Calculated properties

1. Y4ScTe5 (I4/mmm): r2SCAN+rVV10 electronic density of states N(E_F) with SO coupling 0.46 per eV per atom
2. Sc2Fe3Ga (R-3m): r2SCAN meta-GGA electric field gradient V_zz at Sc -0.44 ×10²¹ V/m², EFG asymmetry parameter η at the Sc site 0.00, absolute value of eQV_zz/h at the scandium nucleus 2.35 MHz, highest NQR transition frequency for Sc 0.503 MHz, electric field gradient V_zz at Fe -6.07 ×10²¹ V/m², EFG asymmetry parameter η at the Fe site 0.29
3. Cs2LiVS4 (Fddd), holes in the valence band: r2SCAN+SOC 300 K Seebeck coefficient when doped to 1e+18 carriers per cubic centimeter 645 μV/K, 300 K Seebeck coefficient when doped to 1e+19 carriers per cubic centimeter 447 μV/K, 300 K Seebeck coefficient when doped to 1e+20 carriers per cubic centimeter 253 μV/K, 300 K Seebeck coefficient when doped to 1e+21 carriers per cubic centimeter 83 μV/K
4. Cs2BaPb2S4 (C2/m): r2SCAN+SOC spin-orbit-induced spin splitting in the valence band 0.00 meV, valence-band spin-splitting coefficient α 0.00 eV Å, conduction-band spin splitting 0.00 meV, conduction-band spin-splitting coefficient α 0.00 eV Å
5. Pm-3m BaZrO3(100) on P-4m2 InGaAs2(001) [zincblende (100)], fit 3: r2SCAN+rVV10 work of separation 1.20 J/m^2, smallest cross-interface atomic separation 1.89 Å, interfacial dipole -1.20 eV
6. NaBa2Cu3S5 (C2/m): DFT-LDA mean atomic volume 19.8 Å3/atom [experiment: volume 21.35 Å³/atom (293 K, diffraction)]
7. Mn5Fe3 (Cmmm): r2SCAN meta-GGA electronic density of states at the Fermi level N(E_F) 0.54 per eV per atom
8. IrWO6 (P2_1/c): r2SCAN meta-GGA mean atomic volume 12.8 Å3/atom
9. KNbO3/LaGa0.5Lu0.5O3, (001) orientation, at the in-plane lattice constant of KTaO3: a dielectric-dependent hybrid+SOC theoretical E_g(KNbO3) 2.902 eV, theoretical E_g(LaGa0.5Lu0.5O3) 6.660 eV
10. Li2Ti3VN6 (Pm): r2SCAN meta-GGA magnetic moment per atom 0.00 μ_B/atom
11. TaCoNiSi3 (R3m): HSE06 hybrid DFT theoretical lowest direct bandgap 1.217 eV
12. CaNiCN (100) (P4/nmm), film thickness 5.1 Å: DFT-LDA work function 3.32 eV